Simulation summary

formula, space group, case, theory, remark, result, experiment
Ni2HfCaC2, P-4m2, -3% (001) biaxial strain, LDA, -, calculated band gap E_g 0.0 eV, -
V3Sb2, C2/m, "double counting: fixed, kelvin: 600", PBEsol+DMFT at 600 K with a fixed double counting, -, "minimum of the magnetic-ion character at the VBM and at the CBM (DMFT, 0 if gapless or if the gap is set by a wide band) 0.0 %", -
Cu2LiP2, I4/mmm, -, MACE-MPA-0 (machine-learned potential), -, formation enthalpy -0.3 eV/atom, -
PdCuSn2, P-3m1, -, PBEsol, -, bulk modulus B 106 GPa, -
PbFCl-type CaFI, -, -, PBEsol, -, static dielectric constant 9, -
CaMg2P2, P-3m1, -, r2SCAN+rVV10, -, electron Fröhlich coupling constant α 0.93; electron Fröhlich polaron binding energy E_pol 40.3 meV; Fröhlich coupling constant for holes 0.85; large hole polaron binding energy 37.0 meV; average energy of the polar LO modes 43 meV; static dielectric constant used in the polaron calculation 13.2, -
ZrO2, P42/nmc, +1% biaxial strain in the (001) plane, rVV10, -, cell volume per atom 12 Å³ per atom, unstrained ZrO2 (P42/nmc): volume 11.16 Å³/atom (diffraction)
ScMg2LaO5, Cmcm, -, r²SCAN, -, magnetic moment 0.0 Bohr magnetons per atom, -
niobium carbide, P6_3/mmc, in the NbN lattice, PBEsol, -, basal-plane resistivity scaling figure of merit (ρ_0λ) 9.956 10⁻¹⁶ Ω m²; ρλ figure of merit for c-axis transport 5.135 10⁻¹⁶ Ω m²; isotropic Poisson ratio (VRH) 0.328; polycrystalline P-wave velocity 8.333 km s⁻¹; polycrystalline transverse sound velocity 4.215 km s⁻¹; Θ_D (elastic) 643.8 K, "unstrained NbC (Fm-3m): Poisson's ratio 0.22 (experiment of Brown et al. 1966), Debye temperature 761 K (calorimetric, per gram-atom of alloy, low-temperature heat capacity)"
SrSbO2Cl, Cmcm, -, DD-r2SCANH with spin-orbit coupling, -, offset of the lowest direct gap above the band gap computed with DD-r²SCANH 0.08 eV, -
B2NP, P3m1, -, PET-OMAD-S (machine-learned potential), without LO-TO splitting, highest optical phonon frequency at Γ 971 cm-1, -
HgY, Pm-3m, in the YZn lattice, revPBE, -, mean density of states in a window of roughly ±0.2 eV centred on E_F 1.088 states/eV per atom; average v_F 3.402 10⁵ m/s, -